Calculated properties

- rhombohedral K3MnSc3Te8 in R-3m: r2SCAN with spin–orbit coupling total spin magnetisation (μ₀M_spin) 0.08 T
- tetragonal Sr2Cu3InSn4 in P-4m2: r2SCAN bare plasma frequency ω_pl 4.42 eV, root mean square (RMS) electron velocity on the Fermi surface 7.64 ×10⁵ m/s, ρ_0 × λ 20.5 ×10⁻¹⁶ Ω m², plasma frequency along the direction where it is lowest 2.19 eV, largest principal plasma frequency 5.19 eV, ρλ along the most favorable axis 15.3 ×10⁻¹⁶ Ω m²
- orthorhombic YZrNi10 in Pmmm: r2SCAN partial DOS of Y 4d states at E_F per eV and Y atom 0.27, partial DOS of Zr 4d states at E_F per eV and Zr atom 0.49, partial DOS of Ni 3d states at E_F per eV and Ni atom 0.66
- amorphous Si39Ca37B24 oxide: r2SCAN+rVV10 (remark: a learned potential made the glass) density ρ 2.688 g/cm3, elastic modulus 67.720 GPa, mean cation coordination number 4.684, mean bond length ⟨d⟩ 1.982 Å, energy of formation ΔE_f -3.056 eV per atom
- hexagonal Ti4PdB6 in P-6m2: r2SCAN density ρ 5.53 g/cm3, E_hull (compound itself excluded from the hull) 42 meV/atom, cohesive energy E_c 6.43 eV per atom, total DOS at the Fermi energy 0.48 per eV per atom
- ZnPbP14 in Pnma: r2SCAN 3d-projected electron count per Zn site in the occupied bands 10, zinc 3d band centre (filled states only, valence band top at zero) -6.93 eV, 6s-projected electron count per Pb site in the occupied bands 1.9, lead 6s band centre (filled states only, valence band top at zero) -7.33 eV, 6p-projected electron count per Pb site in the occupied bands 1.8, lead 6p band centre (filled states only, valence band top at zero) -2.98 eV
- monoclinic HfVSeTe3 in Pm: PBEsol+DMFT largest long-lived d-shell local moment in the paramagnetic state 1.526 μ_B, max. d-shell μ_inst 2.293 μ_B, quasiparticle mass enhancement 1/Z 2.740
- ZrPd6Sb in P4/mmm: PET-OMAD-S (machine-learned potential) (remark: without LO-TO splitting) maximum zone-center phonon frequency (no LO-TO splitting) 187 cm-1
- monoclinic Ge6S2Se3Te in C2/m: PET-OMat-S (machine-learned potential) atomic volume 23.5 Å^3/atom
- L10 iron palladium: r2SCAN average linear CTE at 100 K 10.2 ppm/K, average linear CTE at 200 K 13.5 ppm/K, average linear CTE at 300 K 14.4 ppm/K, average linear CTE at 400 K 14.7 ppm/K, average linear CTE at 500 K 15.0 ppm/K, average linear CTE at 700 K 15.2 ppm/K
- ScMgSn in Pnma: r2SCAN average partial charge on scandium by Bader partitioning 1.40 e, average partial charge on magnesium by Bader partitioning 1.46 e, average partial charge on tin by Bader partitioning -2.86 e
- tetragonal Y2NiPt4Ga3 in P-4m2: r2SCAN ε_1 at 633 nm -6.6, imaginary part of the dielectric function at 633 nm 18
- orthorhombic Pb2MgGeS4 in Pmm2: TASK electron effective mass 0.18 m_e
- hexagonal YNi3Au2 in P6/mmm, constrained to the YNi3Cu2 lattice: MACE-MPA-0 (machine-learned potential) frequency of the lowest Γ-point optical mode (negative values denote imaginary frequencies) 47.66 cm-1
- NaTlPaCl6 in P-31c: r2SCAN+rVV10 average partial charge on sodium by Bader partitioning 0.88 e, average partial charge on thallium by Bader partitioning 0.80 e, average partial charge on protactinium by Bader partitioning 2.50 e, average partial charge on chlorine by Bader partitioning -0.70 e
- cubic lutetium orthoaluminate in Ia-3: r2SCAN density ρ 7.39 g/cm3, E_hull (compound itself excluded from the hull) 43 meV/atom, cohesive energy E_c 6.86 eV per atom; vs lab value: LuAlO3 (perovskite, Pnma): density 8.3 g/cm³ (single crystal, Ce-activated)
- NbN (10-10) [P-6m2] on a HfSiO4 (110) [I41/amd] substrate: r2SCAN+rVV10 minimum distance across the interface d_min 1.81 Å, dipole-induced potential shift at the interface -0.616 eV
- triclinic (H3O)C2O2Cl3·5H2O in P-1: r2SCAN+rVV10 VB1–VB2 splitting 0.00 eV
- Nb4CTe5 in C2/m: r2SCAN bulk modulus 47 GPa
- MgHg3Te4 in P-43m: HSE06 calculated smallest valence-to-conduction band separation at the same k-point 0.77 eV, calculated E_g^SOC 0.47 eV
- cubic Y2MnGa6 in Fm-3m: r2SCAN bare plasma frequency ω_pl 4.38 eV, root mean square (RMS) electron velocity on the Fermi surface 7.42 ×10⁵ m/s, ρ_0 × λ 20.3 ×10⁻¹⁶ Ω m², current spin polarisation P -17 %
- tetragonal Y2Pd3AgAl4 in P-4m2, neutral Al vacancy defect (site 2 of 3), 30-atom supercell: r2SCAN D(E) averaged from about 0.4 eV below to about 0.4 eV above E_F 0.560 states/eV per atom
- rhombohedral Sr3FeRhO6 in R-3c: r2SCAN+U effective density of states in the valence band at 300 K 8.9e+19 cm⁻³, energy separation to the next valence band of the same spin 0.05 eV, magnitude of the VBM offset between spin channels 0.05 eV
- rhombohedral iron dichloride in R-3m: rev-vdW-DF2 net magnetization 1.33 μB/atom; vs lab value: saturation moment per atom 1.467 μB (single crystal, in a saturating field, 4.2 K, saturation magnetisation above the metamagnetic transition)
- tetragonal UPd5Al2 in I4/mmm: r2SCAN absorption cross section per unit volume of a small sphere in water from 400 to 700 nm 13 μm²/μm³, absorption cross section per unit volume of a small sphere in water from 700 to 1350 nm 6.0 μm²/μm³
- orthorhombic Hf7Co2Sn2 in Imm2: r2SCAN bare plasma frequency ω_pl 3.49 eV, root mean square (RMS) electron velocity on the Fermi surface 3.46 ×10⁵ m/s, ρ_0 × λ 14.6 ×10⁻¹⁶ Ω m², plasma frequency along the direction where it is lowest 1.38 eV, largest principal plasma frequency 5.56 eV, ρλ along the most favorable axis 6.02 ×10⁻¹⁶ Ω m²
- orthorhombic Zr6MoIr5 in Cmmm: r2SCAN bare plasma frequency ω_pl 4.83 eV, root mean square (RMS) electron velocity on the Fermi surface 5.42 ×10⁵ m/s, ρ_0 × λ 11.8 ×10⁻¹⁶ Ω m², plasma frequency along the direction where it is lowest 4.51 eV, largest principal plasma frequency 5.35 eV, ρλ along the most favorable axis 9.63 ×10⁻¹⁶ Ω m²
- hexagonal SrHOI in P63mc: LDA frequency of the lowest Γ-point optical mode (negative values denote imaginary frequencies) 27.05 cm-1, average ε_∞ 3.749, n_avg (long-wavelength limit, mean over directions) 1.936, extraordinary minus ordinary refractive index -0.018
- hexagonal CaPd2Zn9 in P6/mmm: r2SCAN (ρλ)_max (worst transport axis) 15.1 ×10⁻¹⁶ Ω m²
- hexagonal MgNb2B6 in P6/mmm: r2SCAN D(E) averaged from about 0.2 eV below to about 0.2 eV above E_F 0.152 states/eV per atom, Hill-averaged shear modulus G_H 237.2 GPa, isotropic Young's modulus in the Voigt–Reuss–Hill (VRH) scheme 541.5 GPa, elastic stiffness c11 616.2 GPa, elastic stiffness c12 76.50 GPa, elastic stiffness c13 108.8 GPa
- Tb3NS3 in Pnma, at 600 K: r2SCAN κ_L along a 1.0 W/(m·K), lattice contribution to the b-axis thermal conductivity 2.3 W/(m·K), LTC along the c-axis 0.78 W/(m·K)
- monoclinic Tl2HgNpBr8 in P2/m: r2SCAN+U size of the spin moment per neptunium atom with spin-orbit interaction included 2.84 μ_B, net spin moment with SOC 2.88 μB per formula unit